DFT results

ZnSe (zinc selenide), -2% uniaxial strain along [001] | PBEsol | minimum optical phonon frequency ω_min at the Γ point (imaginary modes negative) 210.1 cm⁻¹ | average κL at 300 K 19.59 W/m·K | κL (⊥ c, 300 K) 19.72 W/m·K | c-axis phonon thermal conductivity κph at T = 300 K 19.34 W/m·K | mean κ_lat of the monoisotopic crystal at T = 300 K 20.61 W/m·K [experiment: unstrained ZnSe (F-43m): thermal conductivity 18 W/(m K) (polycrystal, CVD), thermal conductivity 18 W/(m K) (300 K, CVD material), thermal conductivity 0.19 W/(cm K) (300 K, lattice part)]
trigonal VTaC (P3m1, No. 156) | r²SCAN | minimum optical phonon frequency ω_min at the Γ point (imaginary modes negative) 173.5 cm⁻¹ | basal-plane ρe-ph at 300 K 25.12 μΩ-cm | phonon-limited resistivity along the c axis at 300 K 20.39 μΩ-cm | λ 0.185 | electron mean free path (EMFP) at 300 K 11.38 nm
NbRe2 (P-3m1) | PET-OMAD-S (machine-learned potential) | minimum optical phonon frequency ω_min at the Γ point (imaginary modes negative) 119.7 cm⁻¹
tetragonal PdHf2 (I4/mmm, No. 139), +1% biaxial strain in the (001) plane, other dimensions held | PBEsol | minimum optical phonon frequency ω_min at the Γ point (imaginary modes negative) 110.7 cm⁻¹ | basal-plane ρe-ph at 300 K 15.77 μΩ-cm | phonon-limited resistivity along the c axis at 300 K 18.03 μΩ-cm | λ 0.333 | electron mean free path (EMFP) at 300 K 8.405 nm
cubic SnPdNi2 (Fm-3m, No. 225) | MACE-MPA-0 (machine-learned potential) | minimum optical phonon frequency ω_min at the Γ point (imaginary modes negative) 130.7 cm⁻¹
B2 CuPd (Pm-3m, No. 221), +2% uniaxial strain along [110], other dimensions held | PBEsol | minimum optical phonon frequency ω_min at the Γ point (imaginary modes negative) 204.3 cm⁻¹ | λ 0.122 | electron mean free path (EMFP) at 300 K 26.35 nm
Al2BP3 (I-4m2), +1% uniaxial strain along [100] | PBEsol | minimum optical phonon frequency ω_min at the Γ point (imaginary modes negative) 119.0 cm⁻¹ | average κL at 300 K 42.55 W/m·K | κL (⊥ c, 300 K) 47.38 W/m·K | mean κ_lat of the monoisotopic crystal at T = 300 K 42.90 W/m·K
NaTl-type GaLi, -3% biaxial strain in the (001) plane, other dimensions held | PBEsol | minimum optical phonon frequency ω_min at the Γ point (imaginary modes negative) 188.6 cm⁻¹
B3PAsSb (Imm2) | PBEsol | minimum optical phonon frequency ω_min at the Γ point (imaginary modes negative) 136.5 cm⁻¹ | average κL at 300 K 177.1 W/m·K | mean κ_lat of the monoisotopic crystal at T = 300 K 211.0 W/m·K
2H-silver, at 3 GPa | PET-OMat-S (machine-learned potential) | minimum optical phonon frequency ω_min at the Γ point (imaginary modes negative) 70.52 cm⁻¹
CsCl-type AuMg, -2.4% uniaxial strain along [001] | PET-OMat-S (machine-learned potential) | minimum optical phonon frequency ω_min at the Γ point (imaginary modes negative) 188.3 cm⁻¹
half-Heusler NiYSb, +1.5% uniaxial strain along [001] | PBEsol | minimum optical phonon frequency ω_min at the Γ point (imaginary modes negative) 164.3 cm⁻¹ | average κL at 300 K 8.929 W/m·K | κL (⊥ c, 300 K) 9.168 W/m·K | c-axis phonon thermal conductivity κph at T = 300 K 8.452 W/m·K | mean κ_lat of the monoisotopic crystal at T = 300 K 9.150 W/m·K [experiment: unstrained NiYSb (F-43m): thermal conductivity 2.3 W/(m K) (300 K, lattice part)]
tetragonal SnGeSi4 (I-4m2, No. 119) | PET-OMAD-S (machine-learned potential) | minimum optical phonon frequency ω_min at the Γ point (imaginary modes negative) 70.56 cm⁻¹ | average κL at 300 K 27.08 W/m·K | κL (⊥ c, 300 K) 31.57 W/m·K | mean κ_lat of the monoisotopic crystal at T = 300 K 29.75 W/m·K
wurtzite SiGe (P63mc), +2.4% biaxial strain in the (11-20) plane, other dimensions held | PBEsol | minimum optical phonon frequency ω_min at the Γ point (imaginary modes negative) 71.63 cm⁻¹
γ-TiAl (P4/mmm), at 15 GPa | EAM (force field) | minimum optical phonon frequency ω_min at the Γ point (imaginary modes negative) 226.3 cm⁻¹
LiAg7 (Fm-3m) | r²SCAN | minimum optical phonon frequency ω_min at the Γ point (imaginary modes negative) 62.50 cm⁻¹ | λ 0.175 | electron mean free path (EMFP) at 300 K 32.01 nm
zinc-blende cadmium selenide (F-43m, No. 216), +2.4% biaxial strain in the (111) plane | PBEsol | minimum optical phonon frequency ω_min at the Γ point (imaginary modes negative) 158.8 cm⁻¹ | average κL at 300 K 8.721 W/m·K | κL (⊥ c, 300 K) 8.881 W/m·K | c-axis phonon thermal conductivity κph at T = 300 K 8.400 W/m·K | mean κ_lat of the monoisotopic crystal at T = 300 K 8.973 W/m·K [experiment: CdSe (hexagonal, P63mc): thermal conductivity 6.9 W/(m K) (single crystal, along c, undoped); unstrained CdSe (P63mc): thermal conductivity 9 W/(m K) (300 K, approximate); unstrained CdSe (hexagonal, point group 6mm, P63mc): thermal conductivity 6.2 W/(m K) (single crystal, in the basal plane, 293 K)]
trigonal Cd3HgS3Se (P3m1, No. 156) | r²SCAN | minimum optical phonon frequency ω_min at the Γ point (imaginary modes negative) 21.36 cm⁻¹
hexagonal GaAuLa (P6_3/mmc, No. 194) | vdW-DF-C09 | minimum optical phonon frequency ω_min at the Γ point (imaginary modes negative) 36.43 cm⁻¹
tetragonal Al2GaScN4 (P-42m, No. 111), +1.2% biaxial strain in the (001) plane | PBEsol | minimum optical phonon frequency ω_min at the Γ point (imaginary modes negative) 204.4 cm⁻¹
cubic Cs2PbCl6 (cesium hexachloroplumbate(IV)) (Fm-3m, No. 225), +1.2% biaxial strain in the (001) plane | PBEsol | minimum optical phonon frequency ω_min at the Γ point (imaginary modes negative) 37.76 cm⁻¹
wurtzite CdTe (P63mc) | PBEsol | minimum optical phonon frequency ω_min at the Γ point (imaginary modes negative) 27.06 cm⁻¹ | average κL at 300 K 4.837 W/m·K | κL (⊥ c, 300 K) 4.702 W/m·K | c-axis phonon thermal conductivity κph at T = 300 K 5.108 W/m·K | mean κ_lat of the monoisotopic crystal at T = 300 K 4.912 W/m·K [experiment: CdTe (F-43m): thermal conductivity 0.06 W/(cm K) (298 K, approximate value); CdTe (cubic, F-43m): thermal conductivity 6.3 W/(m K) (300 K); CdTe (zincblende, F-43m): thermal conductivity 0.0628 W/(cm K) (approximate)]
ZnO (zinc oxide), +0.8% biaxial strain in the (0001) plane | PBEsol | minimum optical phonon frequency ω_min at the Γ point (imaginary modes negative) 95.15 cm⁻¹ | average κL at 300 K 47.49 W/m·K | κL (⊥ c, 300 K) 46.00 W/m·K | c-axis phonon thermal conductivity κph at T = 300 K 50.47 W/m·K | mean κ_lat of the monoisotopic crystal at T = 300 K 52.38 W/m·K [experiment: unstrained ZnO (P63mc): thermal conductivity 54 W/(m K) (single crystal, along c, 300 K); unstrained ZnO (wurtzite, P63mc): thermal conductivity 60 W/(m K) (300 K), thermal conductivity 60 W/(m K) (in the basal plane)]
rhombohedral Zr3CN (R3m, No. 160) | PET-OMat-S (machine-learned potential) | minimum optical phonon frequency ω_min at the Γ point (imaginary modes negative) 116.7 cm⁻¹